Formula  Space group  System  expt.  Theory  Remark  Result
C4H3O2N2I  P21  -  -  r²SCAN+rVV10  -  mean Bader basin volume (C) 7.2 Å³; mean Bader basin volume (H) 3.7 Å³; mean Bader basin volume (O) 16.8 Å³; mean Bader basin volume (N) 13.0 Å³; mean Bader basin volume (I) 48.1 Å³
BaSrCa6  P-6m2  -  -  DFT-r2SCAN  -  field gradient's asymmetry (Ba) 0.00; field gradient's asymmetry (Sr) 0.00
BaSr3Mg4  P4/mmm  -  -  DFT-r2SCAN  -  field gradient Vzz (Ba) -3.42 ×10²¹ V/m²; field gradient's asymmetry (Ba) 0.00; quadrupole coupling size (Ba) 19.5 MHz; highest NQR line (Ba) 9.77 MHz
Co dopant on the interfacial Ni site of the NiGe(001)/Ge(001) contact  -  1.03×10¹⁴ cm⁻²  -  DFT-r2SCAN  the contact is strongly strained; an idealized interface; this method failed its lab check  energy relative to the main interface site (in place of Ge, in the interior of Ge) 1.92 eV; energy relative to the main interface site (in place of Ni, in the fourth atomic layer of NiGe) 0.12 eV; energy relative to the main interface site (in place of Ni, in the fifth atomic layer of NiGe) 0.00 eV; energy relative to the main interface site (in place of Ni, in the interior of NiGe) 0.07 eV
TiF4  Pnma  -  -  DFT-r2SCAN  -  r2SCAN gap without the coupling 4.83 eV
La2ZnTi2O8  P-4m2  at T = 300 K  -  DFT-r2SCAN  -  frequency below which heat is carried (50%) 60 cm-1; frequency below which heat is carried (90%) 319 cm-1
HfZr3O8  P1  -  -  DFT-HSE06  -  calculated band gap 5.54 eV
Zr2CoIrSb2  Pm  -  -  DFT-r2SCAN  -  energy of formation -0.92 eV/atom
CdHgZn4S6  P3m1  -  -  B1WC  -  calculated smallest direct gap 1.725 eV
Bi3InMo2O12  C2/c  O-site vacancy (VO), 8f site at (0.1, 0.04, 0.72)  -  DD-RSH-CAM  further charges may be stable  transition level above valence band (+2/0) 3.75 eV
Y5As4P  I4/m  -  -  DFT-r2SCAN  -  plasma energy (a) 1.7 eV; plasma energy (c) 1.7 eV
amorphous Al65Na35 oxide  -  -  -  r²SCAN+rVV10  a learned potential made the glass; this method failed its lab check; its conductivities tend to be low  Allen-Feldman thermal conductivity (600 K) 1.26 W/(m K)
Cs2InGaBr6  Fm-3m  -  -  r²SCAN+rVV10  -  electrons per atom (filled shells, Cs 5p) 6.0; band centre from the valence band top (filled shells, Cs 5p) -8.09 eV; electrons per atom (filled shells, In 5s) 1.0; band centre from the valence band top (filled shells, In 5s) -6.73 eV; electrons per atom (filled shells, In 5p) 1.5; electrons per atom (filled shells, Ga 4s) 1.8
AlGeO3  P-31m  F on O's site, in the growth that favours it most  -  r²SCAN with HSE06 band edges  further charges may be stable  formation energy with Fermi level in mid gap 1.44 eV
C8H10K2O10  P21/c  -  -  r²SCAN+rVV10  -  shear modulus 15.1 GPa; Young's modulus 38.6 GPa; Poisson ratio 0.28; density 1.99 g/cm³; hydrostatic bulk modulus 24.8 GPa; universal anisotropy index 1.7
Sc3AgN  I4/mcm  -  -  DFT-r2SCAN  -  mean Bader charge (Sc) 1.53 e; mean Bader charge (Ag) -2.56 e; mean Bader charge (N) -2.04 e
ThIrGa  P-62m  -  -  DFT-r2SCAN  -  energy of formation -0.98 eV/atom
Na4Rh3IrS8  R-3m  -  -  r²SCAN shifted to the HSE06 gap  -  calculated onset above band gap 0.06 eV; onset of direct absorption at 10 per μm 2.29 eV; direct absorption at 589 nm 2.5 per μm; efficiency of an ideal solar cell 0.5 μm thick by direct absorption 22.4 %
Y2CS  R3m  -  -  DFT-PBEsol  without LO-TO splitting  top optical phonon 491 cm-1
VPd  Pmma  uniaxially strained by +1.5% along [100], zero transverse strain  -  DFT-PBEsol  -  density of states within about 0.2 eV of the Fermi level 1.262 states/eV per atom; mean Fermi velocity 2.695 10⁵ m/s; energy relative to the unstrained cell 3.604 meV/atom; uniaxial stress, positive in tension 5.328 GPa
Li8Fe4O11  P1  -  -  DFT-HSE06  -  calculated band gap 2.17 eV
CuGaOS  P21/c  (001) surface, 14.7 Å film  -  HSEsol  -  calculated band gap 1.84 eV
Y3LiAl2  P4/mmm  -  -  DFT-r2SCAN  -  energy of formation -0.31 eV/atom
CuCd2Cl6  C2/m  -  -  r²SCAN+rVV10 shifted to the HSE06 gap  -  calculated onset above band gap 0.15 eV; onset of direct absorption at 10 per μm 3.57 eV; direct absorption at 589 nm 0.00 per μm; efficiency of an ideal solar cell 0.5 μm thick by direct absorption 10.9 %
Ti4Mo3Pd  Pmmm  -  -  DFT-r2SCAN  -  absorption of a small sphere in water (400 to 700 nm) 13 μm²/μm³; absorption of a small sphere in water (700 to 1350 nm) 4.2 μm²/μm³
BaZrO3  I4/mcm  Al on the Zr site (AlZr)  -  r²SCAN with HSE06 band edges  -  unpaired electrons (charge +2) 1; unpaired electrons (charge 0) 1; unpaired electrons (charge -1) 0.00
Hf2Pd9Bi  P4/mmm  neutral Pd-site vacancy (VPd) (site 3 of 4), 24-atom supercell  -  DFT-PBEsol  -  density of states within about 0.4 eV of the Fermi level 0.340 states/eV per atom
Sr3Nb2O7  I4/mmm  -  -  DFT-r2SCAN  -  calculated band gap 0.00 eV
CGe2Si7  R3m  -  -  DFT-PBEsol  -  bulk modulus 95 GPa
Ca3SiO  Pnma  N on O's site  -  DFT-HSE06  -  transition level above valence band (0/-1) 0.00 eV; transition level below conduction band (0/-1) 0.61 eV
zircon-type YAsO4  I41/amd  -  volume 12.40 Å³/atom (diffraction)  revPBE  -  volume 13.8 Å³/atom
Cs2CuNbSe4  Fddd  -  -  r²SCAN+rVV10  -  quadrupole coupling size (Cu) 6.37 MHz; highest NQR line (Cu) 3.27 MHz; field gradient Vzz (Nb) -3.75 ×10²¹ V/m²; field gradient's asymmetry (Nb) 0.37; quadrupole coupling size (Nb) 29.0 MHz; highest NQR line (Nb) 4.78 MHz